Simulation summary

We ran r2SCAN+U on CrVO4-type TiPO4 (Cmcm) and found that its principal component of the electric field gradient at the titanium site is -4.54 ×10²¹ V/m², its Ti-site field-gradient asymmetry parameter is 0.54, its magnitude of CQ(Ti) is 27.1 MHz, its Ti NQR frequency ν_NQR (highest line) is 5.63 MHz, its principal component of the electric field gradient at the phosphorus site is 0.59 ×10²¹ V/m² and its P-site field-gradient asymmetry parameter is 0.97.
We ran HSE06 on the (110) surface of Cd2BeO3 (Cmc21) (ending in CdBeO over O, from the bulk band edges) and found that its VBM depth below vacuum is 6.4 eV.
We ran r²SCAN on hexagonal gallium(III) sulfide and found that its shear modulus is 26.7 GPa, its E-modulus is 64.7 GPa, its Poisson ratio (ν) is 0.21, its ρ is 3.56 g cm⁻³, its K is 36.4 GPa and its universal elastic anisotropy index is 0.31. Measurements on Ga2S3 (Cc) find a bulk modulus of 49 GPa (powder, high-pressure X-ray diffraction data of Lai et al.). Measurements on Ga2S3 (β) find a density of 3.63 g/cm³ (300 K).
We ran r2SCAN shifted to the HSE06 gap + spin-orbit coupling on KPbScBr6 (P-31c) and found that its refractive index n (λ → ∞) is 1.93, its ion-clamped dielectric constant is 3.71, its index of refraction at 589 nm is 2.00, its long-wavelength refractive-index anisotropy is 0.081, its Δn at 589 nm is 0.103 and its Abbe value is 17.
When ordered TiIrGa0.5Al0.5 (P-6m2) is calculated with r²SCAN, the magnitude of the Ti spin magnetic moment with spin-orbit coupling is 0.34 μ_B.
When holes in Ag3(SO4)F (P-43m) is calculated with r2SCAN + spin-orbit coupling (remark: The undoped crystal's own electrons and holes change the coefficient by 10 μV/K or more up to 10¹⁸ per cm³ at 900 K, and the second set's often at heavier doping and lower temperature too. Those values hang on the gap, and on giving electrons and holes the same relaxation time. r2SCAN usually makes a gap too narrow. HSE06 gives these bands a gap of 2.55 eV), the thermopower S with 1e+18 carriers/cm³ at room temperature is 643 μV K⁻¹, the thermopower S with 1e+19 carriers/cm³ at room temperature is 445 μV K⁻¹, the thermopower S with 1e+20 carriers/cm³ at room temperature is 253 μV K⁻¹ and the thermopower S with 1e+21 carriers/cm³ at room temperature is 109 μV K⁻¹.
We ran HSE06 on LaVN2 (C2) and found that its computed energy gap is 0.0 eV.
When Ge-site Al in CuInGeSe4 (I-4) (growth conditions most conducive to defect formation) is calculated with r2SCAN+rVV10 with HSE06 band edges, the E_form (EF at midgap) is 0.09 eV.
When IST (Immm) is calculated with r2SCAN+rVV10, the DOS(EF) (with SOC) is 0.27 per eV per atom.
When ordered V3Ga0.25Al0.75 (Pmmm) is calculated with r²SCAN, the largest spin magnetic moment in an atom-centered sphere is 1.12 μ_B.
When Ce3GeO8 (I-42m) is calculated with r²SCAN, the net spin moment is 0.0 Bohr magnetons per atom.
When Ta2CSb (P63/mmc) is calculated with optB88-vdW, the density of states within about 0.2 eV of the Fermi energy is 0.496 states/eV per atom.
We ran PBEsol on Sr3Sc2O6 (I4/mmm) ((001) in-plane biaxial strain of +2.4%, no out-of-plane cell relaxation) and found that its lowest zone-center optical phonon frequency (negative if imaginary) is 40.29 cm^-1, its mean high-frequency relative permittivity is 4.056, its isotropically averaged refractive index n(λ → ∞) is 2.014 and its optical birefringence (extraordinary minus ordinary) is -0.011.
When Pd(AsF6)2 (P-1) is calculated with r2SCAN and r2SCAN+rVV10, the εs is 4.
We ran HSE06 on Al-site Ge in RbAlC2O6 (R-3) (1 in every 4 substituted) (remark: doubtful: it includes the strain energy of another functional's geometry) and found that its substitutional energy is 6.3 eV.
We ran r²SCAN on ordered Mg0.5Cd0.5O (I-42d) and found that its shear modulus is 31.8 GPa, its E-modulus is 87.4 GPa, its Poisson ratio (ν) is 0.37, its ρ is 5.06 g cm⁻³, its K is 115 GPa and its universal elastic anisotropy index is 2.3.
When CrGe2F6 (C2/c) is calculated with r2SCAN+U+rVV10 (remark: has imaginary modes; without LO-TO splitting), the top zone-centre optical mode is 528 cm^-1.
When Ru2CuAl3 (Cmmm) (on the lattice of Ru2AuAl3) is calculated with PBEsol, the density of states within about 0.2 eV of the Fermi energy is 0.340 states/eV per atom.
We ran r²SCAN on ordered Mg1.5Zn1.5As2 (Cm) and found that its hull distance is 69 meV atom⁻¹, its E_coh is 2.56 eV/atom and its ρ is 4.33 g cm⁻³.
When Hf2S3 (R-3) is calculated with r²SCAN, the PDOS(EF) of hafnium 5d orbitals per eV per atom of Hf is 0.67 and the PDOS(EF) of sulfur 3p orbitals per eV per atom of S is 0.077.
We ran r²SCAN on LaMgAu2Zn2 (P-3m1) and found that its shortest Au–Zn distance is 2.60 Å, its shortest Mg–Zn distance is 2.92 Å and its shortest La–Au distance is 3.30 Å.
We ran r²SCAN on FeRu (P-6m2) and found that its max. atomic moment is 2.90 μ_B, its Js is 0.00 T, its magnitude of the spin polarisation P at the Fermi energy is 0.00 % and its energy of the lowest non-ferromagnetic order relative to the ferromagnetic state is -267.3 meV per magnetic atom.
When Ca3SnSe4 (P4/mmm) (300 K) is calculated with r2SCAN+rVV10, the κ-weighted median phonon group velocity for transport along the least conductive direction is 1.8 km/s and the median phonon lifetime (heat-carrying modes, minimum-κ direction) is 7.0 ps.
When B2 nitinol is calculated with AM05, the net spin moment is 0.0 Bohr magnetons per atom.
When BaTeS2 (Imm2) is calculated with r2SCAN + spin-orbit coupling (remark: The undoped crystal's own electrons and holes change the coefficient by 10 μV/K or more up to 10¹⁸ per cm³ at 900 K, and the second set's often at heavier doping and lower temperature too. Those values hang on the gap, and on giving electrons and holes the same relaxation time. r2SCAN usually makes a gap too narrow. HSE06 gives these bands a gap of 1.64 eV), the a-axis Seebeck coefficient αa (undoped, T = 600 K) is 640 μV K⁻¹, the a-axis Seebeck coefficient αa (undoped, T = 900 K) is 378 μV K⁻¹, the b-axis Seebeck coefficient αb (undoped, T = 600 K) is 196 μV K⁻¹, the b-axis Seebeck coefficient αb (undoped, T = 900 K) is 104 μV K⁻¹, the intrinsic c-axis thermopower at 600 K is -432 μV K⁻¹ and the intrinsic c-axis thermopower at 900 K is -415 μV K⁻¹.
We ran r²SCAN on Sr3B6O11F2 (P21) and found that its valence-band separation Ev1 − Ev2 is 0.00 eV.
We ran r²SCAN on Sc5Au2Ga2 (Cmce) and found that its Re(ε) at 633 nm is -4.9 and its Im(ε) at 633 nm is 13.
When KAg3Te2 (C2/m) is calculated with r2SCAN+rVV10 (remark: elastically unstable), the single-crystal elastic constant C44 is 8.9 GPa, the single-crystal elastic constant C55 is 11.7 GPa, the single-crystal elastic constant C66 is 4.6 GPa, the single-crystal elastic constant C15 is -4.8 GPa, the single-crystal elastic constant C25 is 3.4 GPa and the single-crystal elastic constant C35 is 0.5 GPa.
When MgNiRh4Al2 (P4/mmm) is calculated with r²SCAN, the computed energy gap is 0.0 eV.
When LaPdGe2Si (I4mm) is calculated with MACE-MPA-0 (machine-learned potential), the lowest zone-center optical phonon frequency (negative if imaginary) is 86.67 cm^-1.
We ran r²SCAN on ordered Mg0.125Cd0.875O (P3m1) and found that its hole effective mass mh* in the (001) plane is 1.6 m_0 and its hole mass parallel to the c-axis is 3.5 m_0.
We ran PBEsol on ReAlB4 (P6/mmm) and found that its atomic volume is 8 A^3/atom.